HSE06+SOC gives Mo₂CuSbO₈ (C2/c, No. 15) a undoped Seebeck coefficient with scattering by density of states (900 K) of -845 μV/K.
r2SCAN+rVV10 with HSE06 band edges predicts that F substituting for Se (F_Se) in PtTeSe₄ (C2/m, No. 12) (4i site, fractional coordinates 0.13, 0, 0.35, growth regime where this defect forms most readily) has a formation energy with Fermi level in mid gap of 0.94 eV.
r2SCAN+rVV10 predicts that LiBaTmTe3 (Cmcm) has a formation energy of -1.72 eV/atom.
PBEsol predicts that zircon-type LuPO₄ (remark: without LO-TO splitting) has a highest zone-center phonon of 1047 cm-1. When it is measured, the highest zone-centre phonon is 1069 cm⁻¹ (single crystal, polarized micro-Raman at room temperature).
SevenNet-l3i5 (machine-learned potential) predicts that CdSc₂ (P6₃/mmc, No. 194) has a shear modulus (Hill average) of 15.76 GPa, a Young's modulus (Hill average) of 43.16 GPa, an elastic constant C11 of 85.94 GPa, an elastic constant C12 of 57.35 GPa, an elastic constant C13 of 33.64 GPa and an elastic constant C33 of 79.72 GPa.
r²SCAN predicts that Ba₂YbB₂O₆Cl (P2₁/m, No. 11) has a nearest neighbours (B–O) of 1.35 Å, a nearest neighbours (Yb–O) of 2.22 Å, a nearest neighbours (Ba–O) of 2.63 Å and a nearest neighbours (Ba–Cl) of 3.17 Å.
r²SCAN predicts that CrZn₂N₃ (Cmc2₁, No. 36) (absolute temperature 300 K) has a lattice thermal conductivity of 24 W/(m K), an isotopically pure lattice thermal conductivity of 25 W/(m K), a lattice thermal conductivity in 100 nm grains of 8.6 W/(m K), a lattice thermal diffusivity of 8.7 mm²/s, an isochoric heat capacity of 2.77 MJ/(m³ K) and a heat capacity weighted anharmonic linewidth percent of frequency of 1.5.
HSE06 predicts that MnCs₂GeBr₆ (Fm-3m, No. 225) has a theoretical band gap of 2.78 eV.